At the DFT (PBEsol) level, tetragonal Nb₂MoNi [P4/mmm, No. 123] shows a resistivity times mean free path, ρλ (mean over directions) of 8.456 10⁻¹⁶ Ω m², a resistivity times mean free path, ρλ (in the basal plane) of 8.809 10⁻¹⁶ Ω m², a resistivity times mean free path, ρλ (along c) of 7.829 10⁻¹⁶ Ω m², a Poisson's ratio (Hill average) of 0.366, a longitudinal speed of sound in a polycrystal of 5.681 km/s and a transverse speed of sound in a polycrystal of 2.609 km/s.
At the r2SCAN+rVV10 level, the rhombohedral Ga₂O₃ (011̄2)/SrO (100) interface shows a work of separation of 2.34 J/m², a shortest distance across of 2.03 Å and an interface dipole of 2.98 eV.
According to DFT (r2SCAN), HfNiRhIn [F-43m] has a mean Bader basin volume (Hf) of 13.2 Å³, a mean Bader basin volume (Ni) of 14.8 Å³, a mean Bader basin volume (Rh) of 19.8 Å³ and a mean Bader basin volume (In) of 16.4 Å³.
At the DFT (r2SCAN) level, tetragonal ScAg₇As [P4/nmm, No. 129] shows a bulk modulus of 98 GPa.
At the DFT (r2SCAN) level, orthorhombic Cr₂CoNi [Pmmm, No. 47] shows a Curie Weiss temperature of -2260 K.
According to DFT (r2SCAN), Y3ScC2S2 [P3m1] has an electrons per atom (filled shells, Y 4d) of 1.9, an electrons per atom (filled shells, Sc 3d) of 1.6, an electrons per atom (filled shells, C 2p) of 3.5, a band centre from the valence band top (filled shells, C 2p) of -1.11 eV, an electrons per atom (filled shells, S 3p) of 4.8 and a band centre from the valence band top (filled shells, S 3p) of -3.46 eV.
According to r2SCAN+rVV10, orthorhombic ZrBi₂ [Pnnm, No. 58] has a states at the Fermi level of 0.21 per eV per atom.
According to r2SCAN+rVV10 with HSE06 band edges, K vacancy in K3OI [Pm-3m] (remark: further charges may be stable) has a transition level above valence band (0/-1) of 1.02 eV and a transition level below conduction band (0/-1) of 1.35 eV.
At the DFT (r2SCAN) level, tetragonal MgAg₂Al [P4/mmm, No. 123] shows a width of hyperbolic range of 0.00 eV and a mean interband ε2 from 800 to 2500 nm of 16.
According to r2SCAN+rVV10, tetragonal Al₂BiSb [I4̄2d, No. 122] (at 600 K) has a lattice thermal conductivity (a) of 8.0 W/(m K), a lattice thermal conductivity (b) of 8.0 W/(m K) and a lattice thermal conductivity (c) of 7.2 W/(m K).
At the DFT (PBEsol) level, orthorhombic CaPbHf₂O₆ [Imm2, No. 44] (+2% biaxial strain in the (100) plane) shows a lowest optical phonon at the zone centre (negative if imaginary) of -42.60 cm⁻¹, a mean electronic relative permittivity of 5.446 and a long-wavelength refractive index (mean over directions) of 2.334.
At the PBEsol+SOC level, the (010) surface of TbHO2 [P21/m] (7.3 Å film) shows a net moment of 1.5 μB/atom.
At the DFT (r2SCAN) level, the (100) surface of Na2LiBe2F7 [P-421m] (ending in LiF over F and, on the other side, ending in F over BeF) shows a mean surface energy of 0.54 J/m², a filled surface states above valence top of 0.68 eV, an empty surface states below conduction bottom of 0.18 eV and a mean tensile surface stress averaged over directions of -0.3 N/m.
At the r2SCAN + spin-orbit coupling level, holes in Ba(OH)2·3H2O [Pnma] (remark: The holes are so heavy that they may hop rather than move in bands, which the calculation assumes) shows a Seebeck coefficient at 300 K (doping 1e+18 per cm³) of 764 μV/K, a Seebeck coefficient at 300 K (doping 1e+19 per cm³) of 566 μV/K, a Seebeck coefficient at 300 K (doping 1e+20 per cm³) of 369 μV/K and a Seebeck coefficient at 300 K (doping 1e+21 per cm³) of 180 μV/K.
At the DFT (r2SCAN) level, tetragonal rutile tin dioxide shows an electronic permittivity by r2SCAN of 4.12. Experiment gives SnO2 (P42/mnm) an electronic permittivity of 4.05 (average over crystal directions).
At the r2SCAN and r2SCAN+rVV10 level, MgIn2Te4 [P-42m] (remark: signs depend on the cell's orientation) shows an ions' part of the Pockels coefficient (r41) of -0.68 pm/V and an ions' part of the Pockels coefficient (r63) of 0.01 pm/V.
According to r2SCAN+rVV10, tetragonal Mn₂GeSe₄ [I4̄2m, No. 121] has an energy of formation of -0.6 eV/atom.
According to PET-OMat-S+D3(BJ) (machine-learned potential), cubic silicon tetrafluoride (SiF₄) [I4̄3m, No. 217] (at 2 GPa) has a lowest optical phonon at the zone centre (negative if imaginary) of 148.5 cm⁻¹.
According to DFT (r2SCAN), monoclinic TiNb₆Mn₂ [C2/m, No. 12] has a largest spin moment within a sphere of 3.10 μB.
At the r2SCAN+U level, monoclinic Ag₂NiMnO₄ [P2/m, No. 10] shows a magnetisation of 0.00 T and a lead of parallel spins over the best other order of -24 meV per magnetic atom.
At the DFT (PBEsol) level, neutral antisite Sc on the Pd sublattice in tetragonal Sc₅PdGa₄ [P4/mmm, No. 123] (40-atom cell, from the pure elements) shows a defect formation energy of 2.5 eV.
According to optPBE-vdW, triclinic Ca₂MgAl₂Se₆ [P1, No. 1] has a mean electron mass of 0.32 m_e.
At the DFT (r2SCAN) level, rhombohedral BaIrSi₂ [R3̄m, No. 166] shows an energy of formation of -0.7 eV/atom.
At the DFT (r2SCAN) level, Al2CO [I-42d] shows a largest shear thickness coupling k2 of 0.3 %, a largest clamped film e31f of 0.21 C/m² and a largest harvesting figure of 0.44 GPa.
At the DFT (r2SCAN) level, brannerite-type CuV2O6 [C2/m] shows an electron density of states mass of 22 m_e, an effective density of conduction states at 300 K of 2.5e+21 per cm³, a distance to the next conduction band of its spin of 1.09 eV, a hole mass of 6.8 m_e, a hole density of states mass of 6.6 m_e and an effective density of valence states at 300 K of 4.2e+20 per cm³.
According to r2SCAN+U+rVV10, Ti2Br3Cl3 [Pm] has a calculated least direct gap of 1.59 eV.
According to DFT (r2SCAN), orthorhombic IrCu₅Ga₂ [Pbam, No. 55] has an interband ε2 (3 eV) of 13 and an interband ε2 (5 eV) of 8.5.
At the DFT (r2SCAN) level, tetragonal ordered LaCo₂Ge₀.₅Si₁.₅ [P4mm, No. 99] shows a states at the Fermi level per eV per atom of its element (La 5d) of 0.73, a states at the Fermi level per eV per atom of its element (La 4f) of 0.076, a states at the Fermi level per eV per atom of its element (Co 3d) of 0.66, a states at the Fermi level per eV per atom of its element (Ge 4s) of 0.027, a states at the Fermi level per eV per atom of its element (Ge 4p) of 0.29 and a states at the Fermi level per eV per atom of its element (Si 3p) of 0.28.
At the r2SCAN+rVV10 level, rhombohedral Y₇BCl₁₂ [R3̄, No. 148] shows a mean Bader basin volume (Y) of 15.6 Å³, a mean Bader basin volume (B) of 24.9 Å³ and a mean Bader basin volume (Cl) of 30.6 Å³.
At the r2SCAN shifted to the HSE06 gap level, rhombohedral KCu(CO₃)₂ [R3̄, No. 148] shows a calculated onset above band gap of 0.05 eV, an onset of direct absorption at 10 per μm of 2.11 eV and an efficiency of an ideal solar cell 0.5 μm thick by direct absorption of 20.1 %.
According to DFT (r2SCAN), monoclinic Zr₄CN₃ [C2/m, No. 12] has a resistivity at 300 K of a square wire 8 nm wide in r2SCAN of 23.0 μΩ cm.
At the DFT (r2SCAN) level, tetragonal V₂RuRhAs₂ [P4̄m2, No. 115] shows a density of 7.91 g/cm³, an energy above competing phases of 67 meV/atom, a cohesive energy of 4.94 eV/atom and a states at Fermi level of 0.48 per eV per atom.